- LiNpICl$_{4}$ (C2/m): r²SCAN+rVV10 shifted to the HSE06 gap n(589 nm, E nearly ⊥ ac) 1.93, RI at 589 nm (almost normal to the bc plane) 1.97, n (λ = 589 nm, E at 4° to c) 2.07
- LaOsRhB2 (F222): r2SCAN DOS at the Fermi level (SOC included) 0.25 per eV per atom, cohesive energy per atom with spin-orbit coupling (SOC) 6.54 eV per atom
- C$_{15}$H$_{14}$N$_{2}$O$_{2}$ (P$\bar{1}$): r²SCAN+rVV10 shifted to the HSE06 gap index of refraction at 18° to the b-axis for a wavelength of 589 nm 1.63, n (λ = 589 nm, E at 40° to c) 1.82, real part of the refractive index at 589 nm with the electric field 25° off the a axis 1.93
- Sc$_{6}$IrGa$_{5}$ (Cmmm): r2SCAN Sc 3d partial density of states at the Fermi level per eV per Sc atom 0.37, Ir 5d partial density of states at the Fermi level per eV per Ir atom 0.30, Ga 4s partial density of states at the Fermi level per eV per Ga atom 0.031, Ga 4p partial density of states at the Fermi level per eV per Ga atom 0.12
- Sr$_{2}$ZnSbP (P2$_{1}$/m), $\mathrm{La_{Sr}}$ center, crystallographic site 2e, x/a = 0.23, y/b = 0.25, z/c = 0.97: r²SCAN+rVV10 with HSE06 band edges unpaired electron count at charge +1 0.00, unpaired electron count at charge 0 1
- CdSnSbAs (I2$_{1}$2$_{1}$2$_{1}$), holes: r²SCAN + spin-orbit coupling (remark: The undoped crystal's own electrons and holes change the coefficient by 10 μV/K or more up to 10¹⁹ per cm³ at 300 K, up to 10¹⁹ at 600 K and up to 10²⁰ at 900 K, and the second set's often at heavier doping and lower temperature too. Those values, of which some even have their sign reversed, hang on the gap, and on giving electrons and holes the same relaxation time. r2SCAN usually makes a gap too narrow. HSE06 gives these bands a gap of 0.01 eV) Seebeck coefficient at 300 K and a carrier concentration of 1e+18 cm⁻³ -17 μV/K, Seebeck coefficient at 300 K and a carrier concentration of 1e+19 cm⁻³ 171 μV/K, Seebeck coefficient at 300 K and a carrier concentration of 1e+20 cm⁻³ 83 μV/K, Seebeck coefficient at 300 K and a carrier concentration of 1e+21 cm⁻³ 33 μV/K
- Nb$_{2}$CrMn$_{3}$Ni$_{6}$ (C2/m): PET-OMat-S (machine-learned potential) formation energy from the elements -0.12 eV per atom
- Pb$_{5}$HgS$_{6}$ (C2/m), biaxial ε$_{∥}$ = -1.6%, (001) plane: PBEsol V/N 24.4 Å³ per atom
- La$_{4}$PtN$_{2}$ (Cmcm): r2SCAN spontaneous magnetization 0.030 T, DOS spin polarization at E$_{F}$ 8 %
- Ca$_{3}$Ir(CN)$_{3}$ (P6$_{3}$/m): r²SCAN + spin-orbit coupling (remark: The undoped crystal's own electrons and holes change the coefficient by 10 μV/K or more up to 10¹⁸ per cm³ at 600 K and up to 10¹⁹ at 900 K, and the second set's often at heavier doping and lower temperature too. Those values, of which some even have their sign reversed, hang on the gap, and on giving electrons and holes the same relaxation time. r2SCAN usually makes a gap too narrow. HSE06 gives these bands a gap of 1.43 eV) intrinsic charge-carrier density (n$_{i}$, 600 K) 3.4e+16 cm^-3, intrinsic charge-carrier density (n$_{i}$, 900 K) 1.3e+18 cm^-3
- YNiGa$_{2}$ (Cmcm), compare: structure: RPBE against the same structure relaxed again DFT-RPBE total energy minus that of the lower structure reported for this attempt -4 meV/atom
- V$_{2}$Mn (I4/mmm), double counting: fixed, bands: pbesol, kelvin: 600: PBEsol+DMFT at 600 K with a fixed double counting smaller of the magnetic-ion shares of the valence and conduction band edge states in DMFT, taken as 0 when no gap exists or a wide band sets it 0.00 %, average long-lived magnetic moment of the Mn atoms from DMFT 0.07 μB
- CaGaN (P4/nmm): PBEsol mass per unit volume 4.412 g cm⁻³, average nearest-neighbor distance 2.027 Å, a 3.534 Å, cell parameter along the c axis 7.464 Å, avg. NN distance at the Ca site (5 neighbors) 2.481 Å; vs observed: a = 3.57, c = 7.558 Å (diffraction); CaGaN (phase not stated): density = 4.29 g/cm³ (tetragonal)
- Sr$_{5}$Mo$_{2}$P$_{7}$ (P$\bar{1}$): r²SCAN+rVV10 E(VB) − E(VB−1) 0.15 eV
- TaWMo$_{6}$ (P4/mmm): r2SCAN shortest Mo–Mo distance 2.74 Å, W–Mo nearest-neighbor distance 2.74 Å, Ta–Mo nearest-neighbor distance 2.75 Å
- palladium(001)/zirconia(111) (baddeleyite structure): r²SCAN+rVV10 vertical distance across the interface 1.64 Å
- CeNiC2 (Amm2): r²SCAN+D4 Ce spin moment 0.74 μB; vs observed: ordered moment = 0.25 μB (orthorhombic CeNiC2 type, for Ce, neutron diffraction)
- Ho$_{4}$Ni$_{13}$C$_{4}$ (Cmmm): r2SCAN interband ε$_{2}$ at 3 eV 12, interband ε$_{2}$ at 5 eV 7.3
- Ru(HF2)F4 (P-1): r²SCAN+rVV10 hull distance 24 meV/atom, cohesive energy 3.64 eV per atom, mass per unit volume 3.86 g cm⁻³
- WRu$_{3}$ (P6$_{3}$/mmc): r2SCAN lattice vibrational free energy at 50 K 31 meV/atom, lattice vibrational free energy at 100 K 29 meV/atom, lattice vibrational free energy at 200 K 11 meV/atom, lattice vibrational free energy at 298 K -16 meV/atom, lattice vibrational free energy at 600 K -145 meV/atom, lattice vibrational free energy at 1000 K -375 meV/atom
- amorphous Al$_{28.57}$Mg$_{14.29}$O$_{57.14}$, $\mathrm{Ti_{Mg}}$ center: HSE06 (remark: this method failed its lab check; a learned potential made the glass; often metastable; the carrier often lies away from the defect) σ of ε(0/-1) − E$_{VBM}$ over sites 0.21 eV
- Na$_{2}$CdNiCl$_{6}$ (R3): r²SCAN+U shifted to the HSE06 gap refractive index in the long-wavelength limit 1.78, optical dielectric constant 3.16, optical constant n at 589 nm 1.81, birefringence Δn at long wavelengths 0.002, birefringence (λ = 589 nm) 0.004, Abbe number V$_{d}$ 30
- Ca2Rh5Sn4 (Fmmm): r2SCAN intraband plasma frequency 3.50 eV, rms band velocity at the Fermi level 5.01 ×10⁵ m/s, ρ$_{0}$ × λ 22.4 ×10⁻¹⁶ Ω m², smallest principal plasma frequency 1.74 eV, largest principal plasma frequency 5.26 eV, best-axis ρλ 10.8 ×10⁻¹⁶ Ω m²
- cubic scandium monosulfide (100) on top of fcc gold(100): r²SCAN+rVV10 W$_{sep}$ 1.68 J/m^2, minimum distance across the interface d$_{min}$ 2.74 Å, contact potential difference Φ(ScS) − Φ(Au) -2.49 eV